Simulation summary

wurtzite-stannite Cu2MgSiS4, temperature: 300, mass of: Mg, mass: 65.4 by Boltzmann equation in r2SCAN, with Mg's mass set to 65.4 -> average lattice thermal conductivity at 300 K (BTE, r2SCAN) with the atomic mass of one element changed 5.05 W m-1 K-1, lattice thermal conductivity along the most conductive direction at 300 K (BTE, r2SCAN, atomic mass of one element changed) 5.40 W m-1 K-1, lowest directional κ_L at 300 K (r2SCAN, phonon BTE, mass of one element altered) 4.55 W m-1 K-1, ratio of κ_ph along the most conductive direction to that along the least conductive at 300 K with one element assigned a different mass (Boltzmann transport, r²SCAN meta-GGA) 1.19, isotopically pure average lattice thermal conductivity at 300 K (r2SCAN, BTE, one element's mass changed) 5.09 W m-1 K-1, mean relative phonon linewidth at 300 K (BTE, r2SCAN, one element's mass changed) 2.46 %
Ca2SSe (P4/mmm) by AFQMC -> atomisation energy per atom 4.666 eV per atom
tetragonal CsAuCl3 perovskite (I4/mmm), electrons by r2SCAN+SOC (remark: The undoped crystal's own electrons and holes change the coefficient by 10 μV/K or more up to 10¹⁸ per cm³ at 600 K and up to 10¹⁹ at 900 K, and the second set's often at heavier doping and lower temperature too. Those values hang on the gap, and on giving electrons and holes the same relaxation time. r2SCAN usually makes a gap too narrow. HSE06 gives these bands a gap of 0.94 eV) -> highest power factor normalised by the relaxation time at 300 K 21 ×10¹⁰ W/(m K² s), highest power factor normalised by the relaxation time at 600 K 36 ×10¹⁰ W/(m K² s), highest power factor normalised by the relaxation time at 900 K 47 ×10¹⁰ W/(m K² s)
Pd2Pt4Cu (C2/m) by r²SCAN -> R(450 nm) 69 %, R(550 nm) 74 %, R(633 nm) 76 %, R(650 nm) 77 %
Ba2Zn2Ga3 (C2/m) by r²SCAN -> E_form -0.38 eV per atom
nickel tungstate (NiWO4) (P2/c), P = 8 GPa by HSE -> calculated electronic band gap 3.17 eV [measured: NiWO4 (monoclinic wolframite, P2/c) at ambient pressure: band gap 3.0 eV (powder, 300 K, optical absorption)]
CaY2In2 (P4/mbm) by r²SCAN -> site-projected magnetic moment of Ca 0.11 μB, site-projected magnetic moment of Y 0.15 μB
Ca2VO3(AsO4) (Cm), temperature: 300 K by r²SCAN -> C_V 2.11 MJ/(m³ K)
ZrRh4Pt7 (P-1) by r²SCAN -> density of electronic states at ε_F 1.23 per eV per atom
YMn4B (P6/mmm) by r²SCAN -> ħω_p (intraband, unscreened) 2.48 eV, lowest of the three principal unscreened plasma energies 1.32 eV, lowest plasmon energy ħω_pl 14.45 eV, solar absorptance of an opaque sample 46 %, VLT (10 nm film) 26 %, hyperbolic bandwidth 0.00 eV
W4Mn3 (P6/mmm) by r²SCAN -> Bader volume averaged over W sites 16.5 Å3, Bader volume averaged over Mn sites 11.3 Å3
SrHfPt2 (P4/mmm) by r²SCAN -> density of electronic states at ε_F 0.49 per eV per atom